Computed values

Formula; Space group; System; lab value; Theory; Atomic volume [Å3/atom]
W2TaKO9; Cm, monoclinic; -; -; r²SCAN; 13.5
Rb2LiScF6; Fm-3m; -; -; r2SCAN+rVV10; 14.0
Tl3Mg3Gd2; Cmmm, orthorhombic; -; -; DFT-LDA; 23.6
AuLiSe; Cmcm, orthorhombic; -; -; r2SCAN+rVV10; 21.7
L11 CuPt; -; external pressure of 3 GPa; -; MEAM (force field); 13.6
RuTc3Sc2; P63/mmc, hexagonal; -; -; r²SCAN; 16.6
Hf2N2Te; P-3m1; -; -; r²SCAN; 16.4
OsRbCl6; F-43m, cubic; -; -; r2SCAN+rVV10; 29.2
Sn4Ge3C; P-43m, cubic; external pressure of 4.5 GPa; -; GFN1-xTB (tight binding); 22.8
InKS2; R-3m, rhombohedral; -; InKS2 (C2/c): volume = 27.91 Å³/atom (diffraction); GGA-PBEsol; 23.5
KYSiS4; P21; -; -; r2SCAN+rVV10; 24.1
CaF2-type CoSi2; -; uniaxially strained by -1% along [001]; unstrained CoSi2 (Fm-3m): volume = 12.87 Å³/atom (diffraction); r²SCAN; 12.5
chalcopyrite AlAgTe2; -; -; volume = 29.31 Å³/atom (diffraction); r2SCAN+rVV10; 30.2
B2 ZrRu; Pm-3m; -; volume = 17.21 Å³/atom (diffraction); PET-OMAD-S (machine-learned potential); 16.8
KSrAs; P63/mmc; -; -; HSE; 30.2
half-Heusler CoTiAs; -; -; -; PET-OMat-S+D3(BJ) (machine-learned potential); 14.2